Simulation summary

r2SCAN predicts that monoclinic C2 O6 Ti1 (space group P21/c) has a conduction-band Fröhlich electron–phonon coupling constant of 2.54, a stabilisation energy of the electron polaron of 242 meV, a conduction-band polaron mass of 1.7 m_0, an αh of 3.64, a binding energy of the hole polaron of 353 meV and a polaronic hole mass of 4.7 m_0.

r2SCAN gives rhombohedral Cu1 Ni6 S8 (space group R-3) a plasma frequency ωp of 1.39 eV, a root mean square (RMS) electron velocity on the Fermi surface of 1.93 ×10⁵ m/s, a resistivity–mean free path product (ρλ) of 53.0 ×10⁻¹⁶ Ω m², a minimum plasma frequency of 1.20 eV, a maximum plasma energy ħω_p of 1.48 eV and a ρ0λ along the best axis of 48.3 ×10⁻¹⁶ Ω m².

HSE06 predicts that trigonal Bi2 Li3 Tb1 (space group P-3m1) has an intrinsic electron or hole concentration at 300 K of 5.6e+18 per cm³, an intrinsic electron or hole concentration at 600 K of 2e+19 per cm³ and an intrinsic electron or hole concentration at 900 K of 4.2e+19 per cm³.

r2SCAN gives AgRhGeS4 (space group Imma) an E_hull of 0.0 meV/atom, a cohesive energy Ec of 3.91 eV atom⁻¹ and a density ρ of 5.19 g cm⁻³.

r²SCAN+rVV10 gives orthorhombic Ba2 Ni1 Sb2 (space group Ibam) a Ba-site Vzz of -6.01 ×10²¹ V/m², an asymmetry parameter of the electric field gradient at Ba of 0.43, a magnitude of the Ba quadrupole coupling constant of 34.3 MHz, a frequency of the uppermost Ba NQR line of 17.7 MHz, a Ni-site Vzz of 2.19 ×10²¹ V/m² and an asymmetry parameter of the electric field gradient at Ni of 0.90.

r2SCAN gives rhombohedral Cs1 Eu1 O8 Se2 (space group R-3) a europium site moment of 5.96 μ_B.

HSE06 gives diffusion of interstitial bromine in Mg1 O1 (charge state +1) (remark: The lowest form's or the saddle's largest moves, in the smaller cell and then in HSE06, add up to over 0.8 Å, so HSE06's value is less sure) a 3D migration barrier of 2.28 eV.

r²SCAN+U gives rhombohedral Fe1 O8 S2 Tl1 (space group R-3) an electron effective mass of 14.00 m_0.

PET-MAD-S 1.6+D3(BJ) (machine-learned potential) gives tetragonal Cd1 Li1 Rb1 Te2 (space group I-4m2) a frequency of the lowest Γ-point optical mode (negative values denote imaginary frequencies) of 53.30 cm^-1.

HSE06+BSE predicts that monoclinic C4H10 (space group P21/c) (at 3 GPa) has an exciton binding energy (lowest direct state) of 1.656 eV, a lowest bright exciton energy of 7.960 eV and an index of refraction at 589 nm (excitons included) of 1.707.

WC gives L11 AgSbTe2 a polycrystalline P-wave velocity of 3.645 km/s, a polycrystalline transverse sound velocity of 1.788 km/s and a Debye temperature ΘD from the average sound velocity of 198.9 K. As measured, AgSbTe2 (alloy, Fm-3m) has a longitudinal speed of sound of 2.758 km/s (97% dense, ultrasonic pulse-echo) and a transverse speed of sound of 1.629 km/s (97% dense, ultrasonic pulse-echo).

PBE0 predicts that orthorhombic Al3 As3 In1 P1 (space group Amm2) has a strong-absorption edge at α = 10 × 10⁴ cm⁻¹ of 3.742 eV, a reflectance at 589 nm of 24.01 %, an index of refraction at 589 nm of 2.921, a k (589 nm) of 0.000, an index of refraction at 193 nm of 2.132 and a k (193 nm) of 2.991.